crystal of ZnTe grown at anion share 0 and a temperature of 320 °C, with antimony doping of 10^17.5 per cm³ by VASP (PBEsol) (remark: an upper limit) -> log10 of the compensating charge per cm³ 12
ThW2O8 (I-4) by r²SCAN -> highest vibration at Γ, without the longitudinal shift 937 cm⁻¹, strongest Raman line between 700 and 1400 cm⁻¹ 937 cm⁻¹, scattering efficiency of the strongest Raman line between 700 and 1400 cm⁻¹ 313.4 10⁻⁹ per cm and steradian, scattering efficiency of all the Raman lines between 700 and 1400 cm⁻¹, longitudinal ones aside 557.1 10⁻⁹ per cm and steradian, share of the strongest Raman line between 700 and 1400 cm⁻¹ in the spectrum's area 26 %
cubic Na$_{2}$S, -2% biaxial strain in the (001) plane by PET-OMAD-S (machine-learned potential) -> volume 22.3 Å³/atom; vs measured: unstrained Na2S (Fm-3m): volume 23.39 Å³/atom (diffraction)
D022 Al$_{3}$Ta, (100) surface, 15.3 Å film by r²SCAN -> work function 4.37 eV; vs measured: Al3Ta (phase not stated): work function 3 eV (1500 K, approximate)
hexagonal PbPtY (#189) by r2SCAN with spin-orbit coupling -> mean spin splitting at the Fermi level in r2SCAN 59 meV
zinc-blende BN, -4.5% biaxial strain in the (001) plane by PBE+D3(BJ) -> volume 5.5 Å³/atom; vs measured: unstrained BN (F-43m): volume 5.91 Å³/atom (diffraction)
monoclinic YCI (#12), two-dimensional (2D) nanosheet, 1 layer by PBE+D3(BJ) -> cleavage energy 0.28 J/m2
BaCN2 (C2/m) by r2SCAN+rVV10 -> volume 20.0 Å³/atom
cubic NbZrBaRbO$_{6}$ (#216) by r²SCAN -> calculated band gap 2.75 eV
hexagonal LuCsI$_{3}$ (#194) by r2SCAN+rVV10 -> least plasma energy over polarisations 1.22 eV, share of sunlight that a flat surface absorbs 80 %
Cs2K8U5O20 (I4/mmm) by r2SCAN+rVV10 -> formation energy -2.87 eV/atom
BaCd (Pm-3m) by PET-OMat-S (machine-learned potential) -> volume 39.0 Å³/atom
tetragonal CuLaOSe (#129) by GGA-PBE -> volume 18.4 Å³/atom; vs measured: volume 18.19 Å³/atom (diffraction)
orthorhombic Ga$_{4}$Mg (#65) by GGA-PBE -> density 5.34 g/cm³, energy above competing phases 19 meV/atom, cohesive energy 2.46 eV/atom, states at Fermi level 0.35 per eV per atom
cubic BAs, +3% biaxial strain in the (001) plane, other dimensions held by PBE+D3(BJ) -> mean electron effective mass 0.30 m_e
orthorhombic BeBrCl (#46), 1 + 1 superlattice by PBE+D3(BJ) -> density 2.817 g/cm³, mean distance to the nearest neighbour 2.080 Å, lattice constant a 5.337 Å, lattice constant b 5.428 Å, lattice constant c 10.12 Å, mean distance from Br to its 2 nearest neighbours 2.189 Å